Computed values

With HSE06+SOC, we obtain for mobile holes (h⁺) in tetragonal Bi2CdSr (#139) a highest power factor over relaxation time (300 K) of 26 ×10¹⁰ W/(m K² s), a highest power factor over relaxation time (600 K) of 24 ×10¹⁰ W/(m K² s) and a highest power factor over relaxation time (900 K) of 7.6 ×10¹⁰ W/(m K² s).
Calculations on CuBS2(101) on nickel tungstate (120) with r2SCAN+rVV10 with HSE06 band edges yield a valence offset (film less substrate) of 1.83 eV and a conduction offset (film less substrate) of 0.68 eV.
Calculations on monoclinic CrHoBr6 (#5) with HSE06 (remark: 4f levels left out) yield a computed least direct gap of 3.24 eV.
With r2SCAN and PBEsol+U, we obtain for Cr4Se3S3 (R3) an electronic permittivity of 18.6, an ionic permittivity of 3.84, a refractive index of 4.31, a birefringence of 0.119, a reflectance below the gap of 0.389 and an electronic polarisability of 38.1 Å³ per formula unit.
Calculations on hexagonal NiMnGe (#194) (spins up-down-up-down) with r²SCAN yield a largest spin moment on one atom of 3.732 μB.
Calculations on cubic AlP (+2% uniaxial strain along [110], other dimensions held) with rSCAN yield a computed band gap of 1.8 eV. When unstrained AlP (F-43m) is measured, the band gap is 2.45 eV (300 K, indirect absorption edge).
Calculations on an O_i center in cubic Sc2CaO4 (#227) with r2SCAN with HSE06 band edges (remark: further charges may be stable) yield a transition level above valence band (+1/0) of 0.85 eV and a transition level below conduction band (+1/0) of 4.72 eV.
With PBEsol, we obtain for trigonal Mn2HfSr3O9 (#164) an energy of formation of -2.8 eV per atom.